First-principles data

We ran r2SCAN+rVV10 on In3Ga2Bi4 in C2/m and found that its optical reflectivity R at 450 nm is 75 %, its optical reflectivity R at 550 nm is 75 %, its optical reflectivity R at 633 nm is 74 % and its optical reflectivity R at 650 nm is 74 %.
We ran r2SCAN+rVV10 on ZrTe2Br5 in C2/m and found that its electron effective mass is 1.20 m_e.
We ran GFN1-xTB (tight binding) on B1 TiC and found that its atomic volume is 9.8 Å^3/atom. When it is measured, the volume is 10.13 Å³/atom (diffraction).
We ran PBEsol on TaW2 in Cmcm (at the lattice parameters of TaNb2) and found that its lowest optical phonon frequency at Γ (imaginary shown as negative) is 108.7 cm⁻¹.
We ran WC on PtIrCu2Al6 in P3m1 and found that its computed bandgap is 0.00 eV.
We ran r2SCAN on HfNi15Al4 in P4/mmm and found that its magnetic moment on the hafnium atom is -0.04 Bohr magnetons.
We ran r2SCAN on ZnSbF6 in R-3 and found that its average Zn Bader charge is 1.55 e, its average Sb Bader charge is 2.83 e and its average F Bader charge is -0.73 e.
When CrMnAsF in R-3m is calculated with r2SCAN+rVV10, the net magnetic moment μ is 0.00 μB per atom.
We ran r2SCAN on Sr3MgIr8 in R3m and found that its ε′(633 nm) is -16 and its absorptive part ε_2 of the complex permittivity for 633 nm light is 33.
When Ga3AlN4 in Pm is calculated with r2SCAN (remark: signs depend on the cell's orientation), the electro-optic coefficient r42 is -0.14 pm/V, the electro-optic coefficient r23 is -0.10 pm/V, the electro-optic coefficient r13 is 0.02 pm/V and the electro-optic coefficient r51 is 0.02 pm/V.
When La2CoGa7 in P-4m2 is calculated with r2SCAN, the average La Bader charge is 1.45 e, the average Co Bader charge is -0.29 e and the average Ga Bader charge is -0.37 e.
We ran r2SCAN on Ra3CaTa2O9 in P-3m1 and found that its electron effective mass is 0.92 m_e.
We ran r2SCAN on ScInS3 in R3c and found that its electronic dielectric permittivity ε_el (r2SCAN meta-GGA) is 7.68.
When YThB5 in P2_1/c is calculated with r2SCAN, the atomic volume is 13.3 Å^3/atom.
We ran r2SCAN on Li2EuGeO2S2 in C2 and found that its net magnetic moment μ is 0.88 μB per atom.
When the (0001) Ge3As2Te6 surface in R-3m (outermost layer Te, subsurface As) is calculated with r2SCAN+rVV10, the cleavage energy per unit area is 20.7 meV Å⁻² and the isotropic part of the surface stress tensor (positive for tension) is 0.3 N/m.